MgPd2Al2 (space group P-3m1) | r2SCAN meta-GGA | bulk modulus K: 115 GPa
cadmium(II) oxide (space group Fm3̄m) | DFT (PBEsol) | bulk modulus K: 146 GPa [measured: bulk modulus 140 GPa]
Sm₂NbN₃ (space group P3̄m1) | DFT (PBE) | bulk modulus K: 192 GPa
fcc Ir (space group Fm-3m) | DFT (PBEsol) | bulk modulus K: 391 GPa [measured: bulk modulus 370.37 GPa (cubic, 298 K)]
LaGeSi (space group P6₃/mmc) | DFT (PBEsol) | bulk modulus K: 75 GPa
thallium monoselenide (space group P6₃/mmc) | r²SCAN+rVV10 | bulk modulus K: 51 GPa [measured: TlSe (TlSe type (TlSe I), I4/mcm): bulk modulus 26.8 GPa (polycrystal, 298 K, high-pressure X-ray diffraction)]
TiSnS₄ (space group Imma) | PET-MAD-S 1.6 (machine-learned potential) | bulk modulus K: 46 GPa
WC-type molybdenum monophosphide, at 2 GPa | DFT (PBEsol) | bulk modulus K: 247 GPa [measured: MoP (WC-type hexagonal, P-6m2): bulk modulus 213 GPa (powder, 300 K, high-pressure synchrotron XRD)]
RbBe₂CN₃ (space group Pmma) | r²SCAN+rVV10 | bulk modulus K: 80 GPa
MoCu₂Al (space group F4̄3m) | DFT (PBEsol) | bulk modulus K: 161 GPa
rock-salt NaCl (space group Fm-3m) | DFT (PBE) | bulk modulus K: 25 GPa [measured: bulk modulus 24 GPa (rock salt)]
Ti₃WB₆ (space group Amm2) | r2SCAN meta-GGA | bulk modulus K: 277 GPa
ScAl2N3 (space group P-3m1) | DFT (PBEsol) | bulk modulus K: 240 GPa
NbRu₂Al (space group Fm3̄m) | DFT (PBEsol) | bulk modulus K: 251 GPa
Hf2ReTc3 (space group R-3m) | r2SCAN meta-GGA | bulk modulus K: 246 GPa
Li₂W₂P₃Cl (space group R3̄m) | r2SCAN meta-GGA | bulk modulus K: 90 GPa
Hf₂CP (space group R3m) | SevenNet-0 (machine-learned potential) | bulk modulus K: 123 GPa
HfZrRe2Tc2 (space group R3m) | r2SCAN meta-GGA | bulk modulus K: 251 GPa
PbLa₂S₄ (space group I4̄2d) | r2SCAN meta-GGA | bulk modulus K: 68 GPa
ruthenium metal, at 6 GPa | PET-OMAD-S (machine-learned potential) | bulk modulus K: 350 GPa [measured: Ru (hcp, P63/mmc): bulk modulus 319.1 GPa (powder, 300 K, XRD compression curve to 151 GPa)]
KYTe2 (space group R-3m) | PET-OMAD-S (machine-learned potential) | bulk modulus K: 29 GPa
HfTaNb₂C₄ (space group P4/mmm) | DFT (PBEsol) | bulk modulus K: 309 GPa
zinc blende boron monophosphide, at 20 GPa | DFT (PBEsol) | bulk modulus K: 241 GPa [measured: BP (F-43m) at ambient pressure: bulk modulus 175 GPa (polycrystal, 298 K)]
Os₂VGa (space group Fm3̄m) | DFT (PBE) | bulk modulus K: 271 GPa
InAlPSb (space group P3m1) | DFT (PBEsol) | bulk modulus K: 59 GPa
Se8S (space group P1) | MACE-MPA-0+D3(BJ) (machine-learned potential) (remark: doubtful: it relaxed to a cell whose proportions differ from the given one's by over 8%) | bulk modulus K: 20 GPa
hexagonal diamond (carbon) | DFT (PBEsol) | bulk modulus K: 451 GPa [measured: C (diamond, Fd-3m): bulk modulus 442 GPa (ultrasonic measurement)]
Ru₃Ag (space group P4/mmm) | DFT (PBEsol) | bulk modulus K: 250 GPa
Sn₄SbAs₃ (space group Pm3̄m) | PET-OMAD-S (machine-learned potential) | bulk modulus K: 65 GPa
YTl (space group Pm-3m), on the lattice of MgTl | DFT (PBE) | bulk modulus K: 72 GPa
VNbO₄ (space group P4̄2₁m) | MACE-MPA-0 (machine-learned potential) | bulk modulus K: 186 GPa
TbPd₄In₃ (space group P4/mmm) | DFT (PBE) | bulk modulus K: 108 GPa